DFT results

[DFT-r2SCAN] Na3MnTi2Se6 in P-1: magnitude of e²qQ/h at the Ti site = 14.5 MHz, highest-frequency Ti NQR line = 2.87 MHz
[r2SCAN shifted to the HSE06 gap] orthorhombic Sr2ZnS3 in Pnma: refractive index n along [100] at λ = 589 nm = 2.28, index of refraction along b at a wavelength of 589 nm = 2.30, refractive index nc at 589 nm = 2.28
[r2SCAN+U] rhombohedral AgFe(CO3)2 in R-3, for T = 600 K: median speed of heat-carrying phonons along the lowest-κ direction = 1.7 km/s, median relaxation time of heat-carrying phonons along the lowest-κ direction = 5.0 ps
[DFT-r2SCAN] orthorhombic CaZnGeO4 in Cmcm, for T = 300 K: phonon thermal conductivity along the a axis = 8.9 W m⁻¹ K⁻¹, lattice thermal conductivity along [010] = 7.5 W m⁻¹ K⁻¹, κL along c = 18 W m⁻¹ K⁻¹
[DFT-r2SCAN] tetragonal Yb2CdGe2 in P4/mbm: DOS at EF = 0.83 per eV per atom
[r2SCAN+rVV10] monoclinic KTbGeS4 in P21, for T = 300 K: phonon thermal conductivity along the a axis = 1.6 W m⁻¹ K⁻¹, lattice thermal conductivity along [010] = 1.3 W m⁻¹ K⁻¹, κL along c = 0.68 W m⁻¹ K⁻¹
[DFT-r2SCAN] triclinic Cu3ZrO5 in P-1: largest site-resolved magnetic moment = 0.60 μB, spontaneous magnetization = 0.00 T, E(lowest non-FM order) − E(FM) = -53 meV per magnetic atom
[Boltzmann equation in PBEsol] orthorhombic KLi2P in Pmmn, temperature: 300: PBEsol-BTE ⟨κ_lat⟩ at room temperature = 2.73 W m⁻¹ K⁻¹, PBEsol Boltzmann-transport lattice thermal conductivity κl along the lowest-κ direction at room temperature = 1.54 W m⁻¹ K⁻¹, lattice thermal conductivity anisotropy κ_max/κ_min at room temperature (PBEsol, BTE) = 2.73, mean relative phonon linewidth at room temperature (BTE, PBEsol) = 2.80 %, coherence fraction κC/κL at room temperature (PBEsol, BTE) = 5.00 %
[DFT-r2SCAN] KInGe2O6 in C2/c: valence-band separation Ev1 − Ev2 = 0.00 eV
[r2SCAN+rVV10 and r2SCAN] monoclinic BaSnS2 in Pm: elastic stiffness C44 = 30.3 GPa, elastic stiffness C55 = 17.0 GPa, elastic stiffness C66 = 38.2 GPa, elastic stiffness C15 = -9.1 GPa, elastic stiffness C25 = -0.4 GPa, elastic stiffness C35 = -3.7 GPa
[DFT-r2SCAN] periclase (MgO), O monovacancy complexed with H at an interstitial site (remark: the atom fills the vacancy; at or just beyond a band edge in HSE06): ε(+/−) − Ev = 5.82 eV
[DFT-r2SCAN] orthorhombic MnPt3 in Cmmm: elastic stiffness C11 = 335 GPa, elastic stiffness C12 = 187 GPa, elastic stiffness C13 = 156 GPa, elastic stiffness C22 = 307 GPa, elastic stiffness C23 = 198 GPa, elastic stiffness C33 = 309 GPa
[r2SCAN+rVV10] HfB2 (10-11)/AlAs (110): shortest distance across the interface = 2.08 Å, interface dipole Δ = -0.08 eV
[DFT-r2SCAN] Zr3NiIr2In2Al in Amm2: optical absorption per unit volume of a small spherical particle in water between 400 and 700 nm = 12 μm²/μm³, optical absorption per unit volume of a small spherical particle in water between 700 and 1350 nm = 3.9 μm²/μm³
[r2SCAN+U] trigonal MnSb2O6 in P-31m: energy above hull (E_hull) = 27 meV/atom, crystal density = 5.96 g cm⁻³, formation energy E_f calculated with spin–orbit coupling (SOC) = -1.755 eV per atom
[DFT-PBEsol] hexagonal SrZn5 in P6/mmm: crystal density = 6.059 g cm⁻³, average nearest-neighbor distance = 2.664 Å, a-axis lattice constant = 4.256 Å, c = 7.243 Å, mean distance between the Zn site and its first-shell neighbors = 2.918 Å [experiment: a = 5.549, c = 4.283 Å (D2d)]
[r2SCAN with HSE06 band edges] SrS3 in P-421m, Se on S's site, site 2c at 0 0.5 0.19, in the growth that favours it most (remark: further charges may be stable): formation energy (EF = Eg/2) = 0.11 eV
[DFT-HSE06] monoclinic Cs2SrMg2S4 in C2/m, (001)-plane biaxial strain: +1.6%: lowest zone-centre optic mode frequency (negative when imaginary) = 33.89 cm⁻¹
[DFT-r2SCAN] zincblende ZnTe, W_i migration, neutral charge state, unpaired electrons: 4 (remark: The search reached its limit of time before it had tried every likely hop, so a lower path is likelier than usual; this method missed its lab check): ΔEm for three-dimensional migration = 0.79 eV
[DFT-r2SCAN] tetragonal Mg2Rh2IrZn5 in P4/mbm: resistivity–mean free path product along the worst axis = 23.8 ×10⁻¹⁶ Ω m²
[DFT-r2SCAN] hexagonal SrNi2Ir3 in P6/mmm, (21-30)-oriented surface, spin polarization neglected: work function Φ = 3.65 eV
[DFT-HSE06] FeGa3 in P42/mnm: calculated energy gap = 0.96 eV
[DFT-r2SCAN] La6Rh2PtN in R3: Vzz(N) = -0.28 ×10²¹ V/m², asymmetry parameter of the electric field gradient at N = 0.00, magnitude of e²qQ/h at the N site = 0.140 MHz, highest-frequency N NQR line = 0.105 MHz
[rVV10] triclinic C14H14N4S4 in P-1: isotropic shear modulus μ (Hill approximation) = 6.32 GPa, VRH Young's modulus = 17.02 GPa, isotropic Poisson ratio (VRH) = 0.347
[r2SCAN+rVV10] amorphous Si52La35Al13 oxide (remark: a learned potential made the glass): κ_min (Cahill-Pohl, 300 K) = 0.91 W m⁻¹ K⁻¹, high-temperature limit of the Cahill-Pohl minimum thermal conductivity = 1.0 W m⁻¹ K⁻¹, longitudinal wave velocity = 5.09 km/s, transverse sound velocity = 2.72 km/s
[DFT-PBEsol] monoclinic Sr2Cu2HfSe5 in C2/m: lowest zone-centre optic mode frequency (negative when imaginary) = 44.66 cm⁻¹
[SCAN] cubic IrAl2 in Fm-3m, -2% [111] uniaxial strain: cell volume per atom = 16.3 Å³ per atom
[DFT-r2SCAN] monoclinic Ca2SiO4 in Cm: bulk elastic modulus = 101 GPa [experiment: Ca2SiO4 (P21/c): bulk modulus = 103 GPa (powder)]
[HSE06 + SOC] rhombohedral Sb2TeSe2 in R3m, p-type transport: thermopower at 600 K for a doping level of 1e+18 cm⁻³ = 298 μV/K, thermopower at 600 K for a doping level of 1e+19 cm⁻³ = 351 μV/K, thermopower at 600 K for a doping level of 1e+20 cm⁻³ = 214 μV/K, thermopower at 600 K for a doping level of 1e+21 cm⁻³ = 77 μV/K
[DFT-r2SCAN] trigonal In2UO6 in P321: crystal density = 7.74 g cm⁻³, E_compound − E_competing phases = 50 meV/atom, E_coh per atom = 5.45 eV per atom
[DFT-r2SCAN] orthorhombic FeNiSi in Pnma: formation energy = -0.35 eV per atom
[DFT-r2SCAN] orthorhombic ZrAuGaAl in Pmmm: average interband ε₂ between 800 and 2500 nm = 23